{"formula": "MgRb2I4", "sg": "No. 139", "xc": "r2SCAN+rVV10", "magnetic moment [μB per atom]": 0.00}
{"formula": "HgNa4As2", "sg": "No. 24", "xc": "r2SCAN+rVV10", "density [g/cm³]": 4.59, "energy above competing phases [meV/atom]": 58, "cohesive energy [eV/atom]": 2.07, "states at Fermi level [per eV per atom]": 0.00}
{"formula": "Cr3O7Se2F5", "sg": "No. 1", "xc": "r2SCAN+rVV10", "splitting of the conduction edge between the spins [eV]": 0.00}
{"formula": "ε-HfH2", "sg": "No. 139", "xc": "TPSS", "density of states within about 0.4 eV of the Fermi level [states/eV per atom]": 0.181}
{"formula": "Li2Sr2MoN4", "sg": "P-1", "case": "gap: HSE06, wavelength: 589, thickness: 500", "xc": "PBEsol with independent particles and HSE06's gap, where absorption reaches 1 per μm", "remark": "by direct transitions alone, 0.13 eV above the indirect gap", "photon energy at which absorption reaches 1 per μm [eV]": 2.83}
{"formula": "Pd", "sg": "Fm-3m", "case": "+1.2% uniaxial strain along [001]", "xc": "r2SCAN meta-GGA", "resistivity from phonons at 300 K (in the basal plane) [μΩ cm]": 9.777, "resistivity from phonons at 300 K (along c) [μΩ cm]": 9.620, "electron-phonon coupling constant λ": 0.401, "electrons' mean free path at 300 K [nm]": 7.692, "measured": "unstrained Pd (Fm-3m): resistivity = 11 μΩ cm (bulk), resistivity = 10.8 μΩ cm (293 K)"}
{"formula": "wurtzite BeO", "sg": "No. 186", "case": "under 3 GPa", "xc": "HSE06@PBE", "calculated smallest direct gap [eV]": 9.660, "measured": "BeO (wurtzite, P63mc) at ambient pressure: band gap = 10.6 eV"}
{"formula": "CuNa2BN2", "sg": "No. 139", "xc": "HSE06 hybrid DFT", "electronic permittivity": 4.09, "lowest optical vibration at Γ [cm⁻¹]": 144, "highest vibration at Γ, with the longitudinal shift [cm⁻¹]": 1881}